Simulation summary

crystal & space group & method & volume [Å³/atom] & experiment \\
\hline
tin lead silicide (Sn$_5$Pb$_4$Si$_3$) & P3m1 & PET-OMat-S (machine-learned potential) & 34.4 & - \\
barium titanium oxide (BaTi$_5$O$_{11}$) & P2$_1$/c & r²SCAN0 & 11.6 & volume 11.77 Å³/atom (diffraction) \\